Computed values

an estimate of Ce³⁺'s light (r²SCAN+U ΔSCF and a learned potential's force constants) run on orthorhombic Na2Gd2HfSi3O12 (space group Ibca, No. 73), site: Gd1 finished: Ce(III) luminescence Stokes shift (est.) = 0.27 eV, estimated FWHM of each of the two Ce³⁺ emission bands at 300 K = 216 meV
r²SCAN run on monoclinic Lu2CoGe2 (space group C2/m, No. 12) finished: plasma energy = 2.33 eV, rms Fermi velocity ⟨v_F²⟩^(1/2) = 2.86 ×10⁵ m/s, ρ·λ = 28.0 ×10⁻¹⁶ Ω m², lowest plasma frequency ωp = 1.85 eV, largest principal plasma frequency = 2.94 eV, ρλ product along the best axis = 18.9 ×10⁻¹⁶ Ω m²
r²SCAN+rVV10 run on Ag3ReBr6Cl2 (space group C2/m) finished: mean Bader basin volume V_Bader of Ag = 19.5 Å³, mean Bader basin volume V_Bader of Re = 14.7 Å³, mean Bader basin volume V_Bader of Br = 31.3 Å³, mean Bader basin volume V_Bader of Cl = 27.2 Å³
LDA+U run on tetragonal Ca2NiN2 (space group I4/mmm, No. 139), +3.6% shear strain between [001] and [110] finished: largest on-site spin moment = 1.188 μ_B
r²SCAN run on orthorhombic MgTi3N (space group Cmcm, No. 63) finished: Vzz at the Mg nucleus = 1.62 ×10²¹ V/m², quadrupole asymmetry parameter for magnesium = 0.70, Mg quadrupolar coupling constant CQ (absolute value) = 7.80 MHz, highest-frequency Mg NQR line = 2.17 MHz, Vzz at the N nucleus = 0.85 ×10²¹ V/m², quadrupole asymmetry parameter for nitrogen = 0.28
r²SCAN run on monoclinic zinc tungsten oxide, Zn 2p XPS peak, reference: zinc, in space group 194 finished: binding energy with respect to the top of the valence band = 1019.29 eV, XPS binding energy shift = -2.51 eV, initial-state term of the binding energy shift ΔEB = -4.51 eV, core-hole screening contribution to the binding energy shift = 2.00 eV
r²SCAN run on HfZrTa2N4 (space group Pmm2) finished: N(E) within ~0.2 eV of EF = 0.289 states/eV per atom
r²SCAN run on BeTe (space group F-43m) finished: electron effective mass for density of states calculations = 1.1 m0, conduction band effective density of states Nc at 300 K = 2.8e+19 per cm³, splitting between the lowest and second-lowest conduction bands = 0.63 eV, mh* = 0.41 m0, hole DOS effective mass = 1.4 m0, effective density of states in the valence band at 300 K = 4.1e+19 per cm³